Calculated properties

Compound  Space group  Case  Theory  Result  expt.
SrMg2Au4Al  R-3m  -  DFT-r2SCAN  convex hull distance ΔE<sub>hull</sub> 87 meV per atom; cohesion energy 3.41 eV atom⁻¹; electronic DOS g(E<sub>F</sub>) 0.40 per eV per atom; band value of the electronic specific heat coefficient 7.52 mJ/(mol K²); mass per unit volume 9.54 g cm⁻³; formation energy with SOC -0.605 eV atom⁻¹  -
TlAlPAs  R3m  -  DFT-r2SCAN  lowest zone-center optical phonon frequency (negative if imaginary) 51.78 cm⁻¹; coefficient of linear expansion at 300 K averaged over the three principal axes 5.601 ppm/K; linear thermal expansion coefficient perpendicular to the c axis at 300 K 5.341 ppm/K; CTE ∥ c at 300 K 6.122 ppm/K; mode-averaged Grüneisen parameter at T = 300 K 0.730; C<sub>P</sub>(T = 300 K) 90.36 J/(mol K)  -
NaGdSe<sub>2</sub>  R-3m  -  r²SCAN+rVV10  Cv (T = 50 K) 38.0 J/(mol K); Cv (T = 100 K) 74.4 J/(mol K); Cv (T = 200 K) 92.4 J/(mol K); Cv (T = 298 K) 96.4 J/(mol K); Cv (T = 600 K) 98.8 J/(mol K); Cv (T = 1000 K) 99.6 J/(mol K)  -
PrNi<sub>3</sub>In<sub>6</sub>  Pmmn  -  DFT-r2SCAN  convex hull distance ΔE<sub>hull</sub> 9 meV per atom; electronic DOS g(E<sub>F</sub>) 0.42 per eV per atom; band value of the electronic specific heat coefficient 9.8 mJ/(mol K²); mass per unit volume 8.39 g cm⁻³  -
CaSc<sub>2</sub>In<sub>2</sub>  P4/mbm  -  DFT-r2SCAN  convex hull distance ΔE<sub>hull</sub> 98 meV per atom; cohesion energy 3.41 eV atom⁻¹; electronic DOS g(E<sub>F</sub>) 0.54 per eV per atom; band value of the electronic specific heat coefficient 6.40 mJ/(mol K²); mass per unit volume 4.74 g cm⁻³  -
VWRh<sub>6</sub>  P4/mmm  -  DFT-r2SCAN  convex hull distance ΔE<sub>hull</sub> 24 meV per atom; cohesion energy 5.99 eV atom⁻¹; electronic DOS g(E<sub>F</sub>) 0.58 per eV per atom; band value of the electronic specific heat coefficient 10.88 mJ/(mol K²); mass per unit volume 12.85 g cm⁻³; formation energy with SOC -0.327 eV atom⁻¹  -
ordered Ba<sub>0.5</sub>Sr<sub>0.25</sub>Ca<sub>0.25</sub>Se  P2/m  -  r²SCAN+rVV10  Cv (T = 50 K) 22.6 J/(mol K); Cv (T = 100 K) 39.4 J/(mol K); Cv (T = 200 K) 46.8 J/(mol K); Cv (T = 298 K) 48.4 J/(mol K); Cv (T = 600 K) 49.6 J/(mol K); Cv (T = 1000 K) 49.8 J/(mol K)  -
CaMgZn  P4/nmm  -  DFT-r2SCAN  convex hull distance ΔE<sub>hull</sub> 27 meV per atom; cohesion energy 1.95 eV atom⁻¹; electronic DOS g(E<sub>F</sub>) 0.56 per eV per atom; band value of the electronic specific heat coefficient 3.96 mJ/(mol K²); mass per unit volume 2.90 g cm⁻³  -
defect chalcopyrite ZnIn<sub>2</sub>Te<sub>4</sub>  -  -  PET-OMAD-S (machine-learned potential)  coefficient of linear expansion at 300 K averaged over the three principal axes 7.884 ppm/K; mode-averaged Grüneisen parameter at T = 300 K 0.554; C<sub>P</sub>(T = 300 K) 170.38 J/(mol K); entropy S at T = 298.15 K 317.94 J/(mol K)  -
NaFeAs  P4/nmm  -  DFT-r2SCAN  lattice vibrational entropy at 50 K 8.1 J/(mol K); lattice vibrational entropy at 100 K 30.9 J/(mol K); lattice vibrational entropy at 200 K 70.8 J/(mol K); lattice vibrational entropy at 298 K 98.1 J/(mol K); lattice vibrational entropy at 600 K 148.8 J/(mol K); lattice vibrational entropy at 1000 K 186.6 J/(mol K)  -
Rh<sub>4</sub>Ir<sub>5</sub>  Immm  -  DFT-r2SCAN  convex hull distance ΔE<sub>hull</sub> 7 meV per atom; cohesion energy 6.40 eV atom⁻¹; electronic DOS g(E<sub>F</sub>) 0.95 per eV per atom; band value of the electronic specific heat coefficient 20.25 mJ/(mol K²); mass per unit volume 18.11 g cm⁻³; formation energy with SOC -0.032 eV atom⁻¹  -
HfTi<sub>2</sub>Se  -  thin (110)-oriented layer, around 10 Å in thickness, indices relative to the ordered structure's axes, outermost Ti exchanged for Mo  PBEsol+DMFT  Sommerfeld coefficient γ 7.036 mJ/(mol K²)  -
Gd2Sc2Si2C  I4/mmm  -  DFT-r2SCAN  convex hull distance ΔE<sub>hull</sub> 0.0 meV per atom; cohesion energy 5.56 eV atom⁻¹; electronic DOS g(E<sub>F</sub>) 0.08 per eV per atom; band value of the electronic specific heat coefficient 1.26 mJ/(mol K²); mass per unit volume 5.36 g cm⁻³  -
Mg<sub>8</sub>Au<sub>2</sub>In  C2/m  -  DFT-r2SCAN  convex hull distance ΔE<sub>hull</sub> 69 meV per atom; cohesion energy 2.37 eV atom⁻¹; electronic DOS g(E<sub>F</sub>) 0.39 per eV per atom; band value of the electronic specific heat coefficient 10.2 mJ/(mol K²); mass per unit volume 4.85 g cm⁻³; formation energy with SOC -0.296 eV atom⁻¹  -
MgZr<sub>2</sub>Au<sub>6</sub>  C2/m  -  DFT-r2SCAN  convex hull distance ΔE<sub>hull</sub> 35 meV per atom; cohesion energy 4.33 eV atom⁻¹; electronic DOS g(E<sub>F</sub>) 0.38 per eV per atom; band value of the electronic specific heat coefficient 8.01 mJ/(mol K²); mass per unit volume 13.85 g cm⁻³; formation energy with SOC -0.612 eV atom⁻¹  -
Zr<sub>2</sub>Co<sub>5</sub>B<sub>4</sub>  Fmmm  -  DFT-r2SCAN  convex hull distance ΔE<sub>hull</sub> 105 meV per atom; cohesion energy 5.91 eV atom⁻¹; electronic DOS g(E<sub>F</sub>) 0.42 per eV per atom; band value of the electronic specific heat coefficient 10.8 mJ/(mol K²); mass per unit volume 7.55 g cm⁻³  -
Al<sub>6</sub>TaV<sub>3</sub>O<sub>16</sub>  P-1  -  a learned potential, quasi-harmonic to first order, at constant pressure, without any electrons' part, on a structure that the potential relaxed and DFT didn't  constant-pressure heat capacity at 300 K from a machine-learning potential 442 J/(mol K)  -
Sr2Zn4InGa3  P-4m2  -  DFT-r2SCAN  convex hull distance ΔE<sub>hull</sub> 25 meV per atom; cohesion energy 2.44 eV atom⁻¹; electronic DOS g(E<sub>F</sub>) 0.36 per eV per atom; band value of the electronic specific heat coefficient 8.4 mJ/(mol K²); mass per unit volume 6.01 g cm⁻³  -
CuAgHgSiTe<sub>4</sub>  I-4  -  PET-OMAD-S (machine-learned potential)  coefficient of linear expansion at 300 K averaged over the three principal axes 6.139 ppm/K; mode-averaged Grüneisen parameter at T = 300 K 0.671; C<sub>P</sub>(T = 300 K) 191.76 J/(mol K); entropy S at T = 298.15 K 358.24 J/(mol K)  -
B<sub>2</sub>AsP  P-4m2  -  first-order quasi-harmonic phonons in HSE06 (with r²SCAN's k-mesh correction)  B<sub>Reuss</sub> at 300 K from HSE06 155.5 GPa; α<sub>L</sub> (directional avg., 300 K, HSE06) 3.3 ppm/K; Grüneisen γ (300 K, HSE06) 0.75; C<sub>p</sub>(300 K) from HSE06 62.8 J/(mol K); thermal pressure coefficient γ<sub>V</sub> at 300 K calculated with HSE06 1.54 MPa/K; V(300 K) from first-order QHA with HSE06 12.66 Å³ per atom  -
Sr<sub>3</sub>Ni<sub>2</sub>Al<sub>7</sub>  R-3m  -  DFT-r2SCAN  convex hull distance ΔE<sub>hull</sub> 89 meV per atom; cohesion energy 3.66 eV atom⁻¹; electronic DOS g(E<sub>F</sub>) 0.52 per eV per atom; band value of the electronic specific heat coefficient 14.9 mJ/(mol K²); mass per unit volume 3.87 g cm⁻³  -
TaNbSi  Fmmm  -  PBEsol+DMFT  Sommerfeld coefficient γ 3.885 mJ/(mol K²)  -
YZn<sub>3</sub>N<sub>3</sub>  P6<sub>3</sub>/mmc  -  DFT-r2SCAN  Cv (T = 50 K) 28.0 J/(mol K); Cv (T = 100 K) 69.3 J/(mol K); Cv (T = 200 K) 118.3 J/(mol K); Cv (T = 298 K) 142.8 J/(mol K); Cv (T = 600 K) 165.2 J/(mol K); Cv (T = 1000 K) 170.8 J/(mol K)  -
LaRh<sub>3</sub>B<sub>2</sub>  P6/mmm  -  DFT-r2SCAN  Cv (T = 50 K) 37.2 J/(mol K); Cv (T = 100 K) 76.8 J/(mol K); Cv (T = 200 K) 115.2 J/(mol K); Cv (T = 298 K) 130.8 J/(mol K); Cv (T = 600 K) 144.6 J/(mol K); Cv (T = 1000 K) 147.6 J/(mol K)  -
Nb<sub>4</sub>FeNi  P4/mcc  -  DFT-r2SCAN  convex hull distance ΔE<sub>hull</sub> 34 meV per atom; cohesion energy 5.90 eV atom⁻¹; electronic DOS g(E<sub>F</sub>) 0.90 per eV per atom; band value of the electronic specific heat coefficient 12.66 mJ/(mol K²); mass per unit volume 8.55 g cm⁻³  -
V6WAl  Amm2  -  DFT-r2SCAN  convex hull distance ΔE<sub>hull</sub> 48 meV per atom; cohesion energy 5.06 eV atom⁻¹; electronic DOS g(E<sub>F</sub>) 1.21 per eV per atom; band value of the electronic specific heat coefficient 22.72 mJ/(mol K²); mass per unit volume 7.79 g cm⁻³; formation energy with SOC -0.112 eV atom⁻¹  -
delafossite CuGaO<sub>2</sub>  -  -  harmonic phonons in HSE06 (as a correction to r²SCAN's)  vibrational contribution to the entropy at T = 298 K at the HSE06 level 81.2 J/(mol K); heat capacity at 298 K in the harmonic approximation (HSE06) 76.8 J/(mol K); upper-to-lower edge frequency ratio of the lowest phonon band gap (HSE06, 1 if no gap) 1.12; highest Γ-point phonon frequency without LO-TO splitting (HSE06) 729 cm⁻¹; HSE06 imaginary soft-mode frequency (most negative value, 0 if none) 0 cm⁻¹; lowest HSE06 optical phonon frequency at Γ (negative if imaginary) 130 cm⁻¹  standard entropy 83.3 J/(mol K) (298 K), highest zone-centre phonon 729 cm⁻¹ (rhombohedral delafossite, Raman spectroscopy)
LaY<sub>2</sub>Ag<sub>2</sub>  Cmcm  -  DFT-r2SCAN  convex hull distance ΔE<sub>hull</sub> 53 meV per atom; cohesion energy 3.79 eV atom⁻¹; electronic DOS g(E<sub>F</sub>) 0.86 per eV per atom; band value of the electronic specific heat coefficient 10.15 mJ/(mol K²); mass per unit volume 6.52 g cm⁻³  -
Ti<sub>2</sub>ZnAl<sub>3</sub>  Cmmm  -  DFT-r2SCAN  convex hull distance ΔE<sub>hull</sub> 0.0 meV per atom; cohesion energy 4.04 eV atom⁻¹; electronic DOS g(E<sub>F</sub>) 0.46 per eV per atom; band value of the electronic specific heat coefficient 6.54 mJ/(mol K²); mass per unit volume 4.33 g cm⁻³  -
CuRhF6  R-3  -  DFT-r2SCAN  Cv (T = 50 K) 22.4 J/(mol K); Cv (T = 100 K) 69.6 J/(mol K); Cv (T = 200 K) 133.6 J/(mol K); Cv (T = 298 K) 162.4 J/(mol K); Cv (T = 600 K) 188.8 J/(mol K); Cv (T = 1000 K) 195.2 J/(mol K)  -
Sn<sub>3</sub>VS<sub>2</sub>Se<sub>6</sub>  P3m1  -  PBEsol+DMFT  Sommerfeld coefficient γ 80.06 mJ/(mol K²)  -
Bi<sub>2</sub>ZnO<sub>6</sub>  P4<sub>2</sub>/mnm  -  DFT-r2SCAN  convex hull distance ΔE<sub>hull</sub> 48 meV per atom; cohesion energy 3.62 eV atom⁻¹; electronic DOS g(E<sub>F</sub>) 0.04 per eV per atom; band value of the electronic specific heat coefficient 0.81 mJ/(mol K²); mass per unit volume 8.35 g cm⁻³; formation energy with SOC -0.947 eV atom⁻¹  -